Simulation summary

YAu$_2$Zn$_5$ (space group Immm), -1.5% biaxial strain in the (001) plane by DFT-r2SCAN → volume 17.4 Å³/atom
AlAg$_3$ (space group Pm$\bar{3}$m) by DFT-PBEsol → volume 16.2 Å³/atom
87R-SiC (space group R3m), +0.8% biaxial strain in the (0001) plane by DFT-PBEsol → volume 10.5 Å³/atom; vs measured: unstrained SiC (R3m): volume = 10.36 Å³/atom (diffraction)
MgFe$_2$O$_3$ (space group C2/m), at 1.5 GPa by DFT-PBEsol (remark: not the ground state) → volume 9.3 Å³/atom
ordered Al$_{0.25}$Ga$_{0.75}$P$_{0.5}$As$_{0.5}$ (space group Cm) by MACE-MPA-0 (machine-learned potential) → volume 22.2 Å³/atom
ordered Sn$_{0.75}$Ge$_{0.25}$C (space group Cm) by PET-OMat-S (machine-learned potential) → volume 21.7 Å³/atom
ZrCu$_2$Hg (space group Fm$\bar{3}$m) by PBEsol+SOC → volume 15.6 Å³/atom
Cu$_2$HfO$_3$ (space group P$\bar{6}$2m) by DFT-r2SCAN → volume 13.4 Å³/atom
Tl$_2$Zr(PO$_4$)$_2$ (space group P$\bar{3}$) by DFT-r2SCAN → volume 17.0 Å³/atom
Ba$_3$CrS$_5$ (space group P6$_3$/mcm) by DFT-r2SCAN → volume 25.0 Å³/atom
WMnO3 (space group R-3) by r2SCAN+U → volume 11.8 Å³/atom
α-ThSi2-type LaSi2 (space group I41/amd) by vdW-DF-cx → volume 21.2 Å³/atom